Ta2AlC MAX phase, -1.2% isotropic strain within the (10-10) plane by PBEsol+SOC => DOS near EF (about ±0.2 eV) 0.360 states/eV per atom
K3AlTe3 [P21/c, No. 14] by HSE06 => calculated smallest direct band-gap energy Eg,dir 3.13 eV, calculated Eg (with SOC) 2.91 eV
Sc2Pt2Zn3 [C2/m, No. 12] by r²SCAN => optical absorption per unit volume of a small spherical particle in water between 400 and 700 nm 21 μm²/μm³, optical absorption per unit volume of a small spherical particle in water between 700 and 1350 nm 5.3 μm²/μm³
krypton (Kr) [Fm-3m, No. 225] by HSE06+BSE (remark: doubtful: the result may owe much to the strain of another method's geometry) => binding energy of the lowest Q = 0 exciton 2.051 eV, excitation energy of the lowest-lying bright excitonic state 6.593 eV, refractive index n at 589 nm with electron-hole interaction 1.469; vs observed: Kr (solid, Fm-3m): exciton binding energy = 1.5 eV (Frenkel exciton ground state), refractive index = 1.346 (at 546.1 nm, solid at the triple point)
skippenite (Bi2Se2Te) [R-3m, No. 166], pressure: 3 GPa by BLYP+D3(BJ) => V/N 28.8 A^3/atom; vs observed: Bi2Se2Te (R-3m) at ambient pressure: volume = 29.43 Å³/atom (diffraction)
BaCaAl [I4mm, No. 107] by r²SCAN => absorptive part of the interband relative permittivity at 0.5 eV 54, absorptive part of the interband relative permittivity at 0.75 eV 54, absorptive part of the interband relative permittivity at 1 eV 42, absorptive part of the interband relative permittivity at 1.25 eV 24, absorptive part of the interband relative permittivity at 1.5 eV 17, absorptive part of the interband relative permittivity at 2 eV 9.8
Ca2MnGaO5 [Pnma] by r²SCAN+U => number of electrons in occupied 2p states per O atom 5.2, EF-referenced center of mass of the occupied O 2p partial DOS -3.50 eV
Ta2FeCo [Amm2, No. 38] by r²SCAN => calculated Eg (with SOC) 0.00 eV
Cu2Au3 [I4/mmm, No. 139] by r²SCAN => 3d-projected local density of states at the Fermi level per eV per copper atom 0.099, 5d-projected local density of states at the Fermi level per eV per gold atom 0.092
CsInBr3 [P-1, No. 2] by r²SCAN+rVV10 => number of electrons in occupied 5p states per Cs atom 6.0, occupied Cs 5p band center relative to the valence band maximum -6.77 eV, number of electrons in occupied 5s states per In atom 1.1, occupied In 5s band center relative to the valence band maximum -4.53 eV, number of electrons in occupied 5p states per In atom 1.5, number of electrons in occupied 4p states per Br atom 5.5
K2OsO2Br4 [I4/mmm, No. 139] by r²SCAN+rVV10 shifted to the HSE06 gap => long-wavelength limit of the optical refractive index n∞ 2.01, electronic part of the relative permittivity (εel) 4.04, n at 589 nm 2.10, double refraction at long wavelengths 0.106, double refraction for 589 nm light 0.129, Abbe number (νd) 14
Zr2PdAl3 [R-3m, No. 166], ε_[1-100] = +1.5%, uniaxial by HSE06 => lowest Γ-point phonon frequency excluding acoustic modes (imaginary reported as negative) 114.4 cm⁻¹
Ba2Si5N8 [Pmn21, No. 31] by r²SCAN => bulk modulus K 174 GPa
Ba9La2S12 [C2/m, No. 12] by r²SCAN+rVV10 => electron m* (∥ b) 0.52 m0, me* (3° from [100]) 0.53 m0, me* (3° from c*) 0.60 m0
Y5Te3 [P63/mcm] by r²SCAN+rVV10 => product of resistivity and electron mean free path along the least favourable axis 39.7 ×10⁻¹⁶ Ω m²
BaCu2BiSb [P4/nmm, No. 129] by r²SCAN+rVV10 => R(450 nm) 49 %, R(550 nm) 43 %, R(633 nm) 38 %, R(650 nm) 37 %